Reported measurements

Researchers measured K3CoC6N6 (Pbcn, Z = 4, 296 K, diffraction) and found that its unit cell volume is 1156 Å³, or 18.06 Å³ per atom.
Researchers measured La3Ni4Si4 (Immm, Z = 2, X-ray diffraction) and found that its unit cell volume is 406.7 Å³, or 18.49 Å³ per atom.
Researchers measured Ba2ErSbO6 (cubic double perovskite, Fm-3m, Z = 4) and found that its unit cell volume is 591.9 Å³, or 14.80 Å³ per atom.
Researchers measured Mg3Al2Si3O12 (Ia-3d, 160 atoms per cell, 100 K, diffraction) and found that its unit cell volume is 1498 Å³, or 9.36 Å³ per atom.